Laboratory data

Experiment gives CeZnNi2 (P63/mmc, Z = 6, 293 K, diffraction) a unit cell volume of 362.2 Å³.
Experiments find that CaSiO3 (P21/c, Z = 12, diffraction) has a unit cell volume of 795.1 Å³.
Experiments find that CdH8C6S2N10 (P21/c, Z = 2, 293 K, diffraction) has a unit cell volume of 658.2 Å³.
Experiment gives RhSn (FeSi type (B20), P213, 8 atoms per cell) a unit cell volume of 135.2 Å³.
Experiment gives MnH9C3O8 (P-1, Z = 2, 293 K, diffraction) a unit cell volume of 379.9 Å³.
Experiment gives CaCO3 (calcite, R-3c, hexagonal axes, Z = 6) a unit cell volume of 366.6 Å³.
Experiments find that YAl2 (Fd-3m, 24 atoms per cell) has a unit cell volume of 485 Å³.
Experiment gives KAs4IO6 (P6/mmm, 12 atoms per cell, X-ray diffraction) a unit cell volume of 221.5 Å³.
Experiments find that Sb3Pd8 (R-3c, hexagonal axes, 132 atoms per cell, diffraction) has a unit cell volume of 2161 Å³.
Experiment gives LaCoIn5 (P4/mmm, Z = 1) a unit cell volume of 163.9 Å³.
Experiment gives SiO2 (α-cristobalite, P41212, Z = 4, 296 K) a unit cell volume of 171.2 Å³.
Experiments find that CaFe4As3 (Pnma, 32 atoms per cell, 15 K, diffraction) has a unit cell volume of 511.3 Å³.
Experiment gives GdMgPd (P-62m, 9 atoms per cell, diffraction) a unit cell volume of 196.9 Å³.
Experiment gives Fe3O4 (magnetite (spinel), Fd-3m, Z = 8) a unit cell volume of 592.1 Å³.
Experiment gives HfRe2 (C14, P63/mmc, Z = 4) a unit cell volume of 205.6 Å³.
Experiments find that BaTm2Se4 (Pnma, Z = 4, 110 K, diffraction) has a unit cell volume of 776.9 Å³.
Experiments find that Nb2AlC (P63/mmc, Z = 2) has a unit cell volume of 115.3 Å³.
Experiments find that Cs3P7 (tetragonal, P41, Z = 4) has a unit cell volume of 1368 Å³.
Experiment gives TiBr2 (CdI2 type, P-3m1, Z = 1) a unit cell volume of 74.04 Å³.
Experiments find that CsGa2P5O16 (Pc, Z = 2, diffraction) has a unit cell volume of 651.6 Å³.
Experiments find that Ca(OH)2 (brucite type, P-3m1, Z = 1, 299 K) has a unit cell volume of 54.87 Å³.
Experiments find that CeRuSiH (P4/nmm, 8 atoms per cell) has a unit cell volume of 131.2 Å³.
Experiments find that Na2SrP4O12 (P4/nbm, Z = 2, diffraction) has a unit cell volume of 484.2 Å³.
Experiment gives KOs2O6 (cubic beta-pyrochlore, Fd-3m, 72 atoms per cell, X-ray diffraction) a unit cell volume of 1031 Å³.